{"formula": "BiCuSBr2", "sg": "Cmcm", "xc": "r2SCAN+rVV10", "atomic volume [Å^3/atom]": 23.4}
{"formula": "NbMnBa2O6", "sg": "I4/mmm", "xc": "r2SCAN+rVV10", "atomic volume [Å^3/atom]": 13.3}
{"formula": "GaAuTe2", "sg": "Ibam", "xc": "r2SCAN", "volumetric mass density [g/cc]": 7.10, "decomposition energy (negative if stable) [meV per atom]": -15, "atomization energy per atom [eV/atom]": 3.00}
{"formula": "Au2TeS", "sg": "Pmn21", "xc": "r2SCAN+D4", "computed bandgap [eV]": 0.83}
{"formula": "PdSCl2", "sg": "P-1", "xc": "r2SCAN+rVV10", "CBM effective mass [mₑ]": 1.45}
{"formula": "InTl2Li2", "sg": "I4/mmm", "xc": "r2SCAN, from the optical spectrum", "intraband plasma frequency [eV]": 6.47}
{"formula": "GaInSeTe", "sg": "R3m", "case": "ultrathin sheet, 3 monolayers", "xc": "PBE+D3(BJ)", "energy of cleavage [J m-2]": 0.34}
{"formula": "CuLi3O2", "sg": "Ibam", "xc": "r2SCAN", "volumetric mass density [g/cc]": 3.52, "decomposition energy (negative if stable) [meV per atom]": 20, "atomization energy per atom [eV/atom]": 4.00}
{"formula": "CdTl2Te2", "sg": "Cmc2_1", "xc": "r2SCAN+rVV10", "ΔEf [eV/atom]": -0.38}
{"formula": "δ-Pd2Al3", "sg": "P-3m1", "xc": "PBEsol", "volumetric mass density [g/cc]": 6.185, "average nearest-neighbor distance ⟨dNN⟩ [Å]": 2.532, "unit-cell edge length a [Å]": 4.200, "c-axis lattice parameter [Å]": 5.163, "average distance from the Pd site to its 11 nearest neighbors [Å]": 2.678, "experiment": "density = 6.132 g/cm³ (X-ray), a = 4.227, c = 5.167 Å"}
{"formula": "ZnPt2IrMg2", "sg": "P4/mmm", "xc": "r2SCAN", "atomic volume [Å^3/atom]": 14.7}
{"formula": "YTlS2", "sg": "R-3m", "xc": "PBEsol", "volumetric mass density [g/cc]": 5.927, "average nearest-neighbor distance ⟨dNN⟩ [Å]": 2.839, "unit-cell edge length a [Å]": 3.961, "c-axis lattice parameter [Å]": 22.11, "average distance from the Y site to its 6 nearest neighbors [Å]": 2.727, "experiment": "a = 4.04, c = 22.47 Å (alpha-NaFeO2 type)"}
{"formula": "CsSbO2", "sg": "C2/c", "xc": "HSE06", "computed minimum direct band gap [eV]": 3.47}
{"formula": "hcp Zn", "sg": "P6_3/mmc", "case": "biaxially strained by +2.4% in the (0001) plane", "xc": "PBEsol", "remark": "doubtful", "average band velocity magnitude at EF [10⁵ m/s]": 12.18}
{"formula": "TlFeAs", "sg": "P-1", "xc": "r2SCAN", "atomic volume [Å^3/atom]": 22.7}
{"formula": "PbSeS12", "sg": "Cm", "xc": "PBE", "magnetic moment [μ_B/atom]": 0.00}